Computed values

crystal	symmetry	case	theory	remark	result	measured
Pt/Si(111) contact	-	-	DFT (r2SCAN)	-	interfacial energy -3.44 J/m^2	-
C10H18MgN12O6	P-1	-	r2SCAN+rVV10	-	stiffness matrix element C45 6.6 GPa; stiffness matrix element C46 1.4 GPa; stiffness matrix element C56 2.7 GPa	-
K2RuONBr5	Pnma	-	r2SCAN+rVV10	-	energy above the convex hull 7 meV per atom; cohesive energy 3.45 eV per atom; density 3.82 g cm⁻³	-
magnesium cobalt manganese fluoride MgCoMnF6	P-31c	-	hybrid DFT (HSE06)	-	magnitude of the largest Mn magnetic moment within atomic spheres 4.32 μ_B; magnitude of the largest Co magnetic moment within atomic spheres 2.65 μ_B	-
orthorhombic SrCaGe(100)/zinc-blende ZnTe(110) heterostructure	-	-	r2SCAN+rVV10 with HSE06 band edges	-	hole barrier from the film into the substrate 0.714 eV; electron barrier from the substrate into the film -0.464 eV	-
intermetallic Nb2MoAu2	I4/mmm	-	DFT (r2SCAN)	-	volume 17 A^3/atom	-
amorphous Ge25Sb20Si7Te48	-	-	r2SCAN+rVV10	a learned potential made the glass	Born effective charge averaged over Ge atoms 1.77 e; Born effective charge averaged over Sb atoms 1.93 e; Born effective charge averaged over Si atoms 1.79 e; Born effective charge averaged over Te atoms -2.00 e	-
Mg2Si2P3Bi	C2	-	DD-r2SCANH	-	calculated VBM–CBM gap 1.6 eV	-
amorphous Si42Al23Zr23Sr12 oxynitride with 44% N	-	-	r2SCAN+rVV10	a learned potential made the glass	Born effective charge averaged over Al atoms 2.76 e; Born effective charge averaged over N atoms -2.49 e; Born effective charge averaged over O atoms -2.12 e; Born effective charge averaged over Si atoms 3.18 e; Born effective charge averaged over Sr atoms 2.60 e; Born effective charge averaged over Zr atoms 4.39 e	-
cesium chromium telluride CsCrTe2	R3m	-	MACE-MPA-0 (machine-learned potential)	-	volume 34 A^3/atom	-
intermetallic Y4RuIn3	P4/mmm	-	DFT (r2SCAN)	-	energy above the convex hull 15 meV per atom; cohesive energy 4.32 eV per atom; density 6.73 g cm⁻³	-
aluminum nitride	P4_2/mnm	P_N	hybrid DFT (HSE06)	further charges may be stable	(+4/+3) transition level above the valence band 0.31 eV; (+4/+3) transition level below the conduction band 4.90 eV; (+3/+2) triple donor level above the valence band 0.32 eV; (+3/+2) triple donor level below the conduction band 4.89 eV; (+2/+1) double donor level above the valence band 0.58 eV; (+2/+1) double donor level below the conduction band 4.63 eV	-
Cd3STe2	Cmc2_1	-	DFT (r2SCAN)	-	lowest q = 0 optical phonon frequency ν_opt (minus sign if imaginary) 31.55 cm-1; lattice thermal conductivity at 300 K, averaged over x, y and z 3.852 W/m-K; isotopically pure lattice thermal conductivity κ_pure at 300 K, averaged over x, y and z 3.904 W/m-K	-
yttrium titanium oxide Y2Ti3O9	P2_12_12_1	-	an optimally tuned hybrid with spin-orbit coupling	-	calculated VBM–CBM gap 4.7 eV	-
chalcopyrite zinc silicon phosphide	I-42d	p-type carriers	HSE06+SOC	-	S at carrier concentration 1e+18 cm⁻³ and T = 900 K 698 uV/K; S at carrier concentration 1e+19 cm⁻³ and T = 900 K 500 uV/K; S at carrier concentration 1e+20 cm⁻³ and T = 900 K 308 uV/K; S at carrier concentration 1e+21 cm⁻³ and T = 900 K 140 uV/K	-
Fe2MnSi	Fm-3m	-	revPBE	-	spin magnetic moment of Fe 0.61 μ_B; spin magnetic moment of Mn 2.51 μ_B	ordered moment = 2.3 μB (L2_1 full Heusler, for Mn, neutron diffraction)
intermetallic Sc2MgIn3	Cmmm	-	DFT (r2SCAN)	-	ρλ along the worst axis 31.6 ×10⁻¹⁶ Ω m²	-
Zn4Te3S	P-43m	-	DFT (r2SCAN)	-	volume 26 A^3/atom	-
rhombohedral La2GeI2(0001)/orthorhombic Ag3PS4(010) heterostructure	-	-	r2SCAN+rVV10 with HSE06 band edges	-	hole barrier from the film into the substrate 0.952 eV; electron barrier from the substrate into the film -0.708 eV	-
rubidium potassium chromium oxide RbKCrO4	P2_1/m	-	DFT (r2SCAN)	-	splitting of the top two valence bands 0.01 eV	-
LN-type zinc metastannate	-	-	the study of doping limits (r2SCAN, against HSE06's band edges)	-	p-type doping limit above the VBM 1.83 eV; n-type pinning energy below the CBM -0.83 eV	-
BaMgCdTe3	Cmcm	(130) surface	DFT (r2SCAN)	-	surface energy σ 0.3 J/m^2	-
Zn2TeSe	P-4m2	Ni_Zn, under the most favorable growth conditions for the defect	r2SCAN+rVV10 with HSE06 band edges	-	energy of defect formation with the Fermi level at the gap centre 0.55 eV	-
intermetallic ScPd2In3	Pmc2_1	-	DFT (r2SCAN)	-	plasma energy ħω_p 3.59 eV; RMS Fermi velocity 5.40 ×10⁵ m/s; figure of merit ρ0λ 22.3 ×10⁻¹⁶ Ω m²; smallest principal plasma frequency 2.03 eV; ωp,max 5.13 eV; ρ × λ (best axis) 12.3 ×10⁻¹⁶ Ω m²	-
AgBi2CuO2Se2	P-4m2	holes	HSE06+SOC	-	maximum PF/τ at 300 K 26 ×10¹⁰ W/(m K² s); maximum PF/τ at 600 K 55 ×10¹⁰ W/(m K² s); maximum PF/τ at 900 K 72 ×10¹⁰ W/(m K² s)	-
rubidium silver bismuth bromide RbAg2BiBr6	R3	-	r2SCAN+rVV10	-	energy above the convex hull 35 meV per atom; cohesive energy 2.75 eV per atom; density 5.16 g cm⁻³; DFT+SOC formation energy -0.848 eV per atom	-
BiSb2As	R3m	-	r2SCAN+rVV10	-	absorption cross section per unit volume of a small sphere in water from 400 to 700 nm 7.1 μm²/μm³; absorption cross section per unit volume of a small sphere in water from 700 to 1350 nm 2.8 μm²/μm³	-
intermetallic Cu12AuGa3	P4/mmm	-	DFT (r2SCAN)	-	reflectance at a wavelength of 450 nm 58 %; reflectance at a wavelength of 550 nm 69 %; reflectance at a wavelength of 633 nm 80 %; reflectance at a wavelength of 650 nm 82 %	-
Bi4SnTe7	P-3m1	-	r2SCAN+rVV10	-	compression modulus 32 GPa	-
silver copper fluoride Ag3CuF6	P2_1/c	-	DFT (r2SCAN)	-	stiffness matrix element C11 89.8 GPa; stiffness matrix element C12 80.6 GPa; stiffness matrix element C13 65.0 GPa; stiffness matrix element C22 99.0 GPa; stiffness matrix element C23 68.7 GPa; stiffness matrix element C33 96.6 GPa	-
lanthanum palladium platinum phosphide La2PdPt3P4	P-4m2	-	DFT (r2SCAN)	-	ρλ along the worst axis 50.0 ×10⁻¹⁶ Ω m²	-
indium gallium oxide In3GaO6	Ia-3	(110)-oriented surface, InO2 termination above O, from the bulk band edges	DFT (r2SCAN)	-	E_vac − E_CBM 5.0 eV	-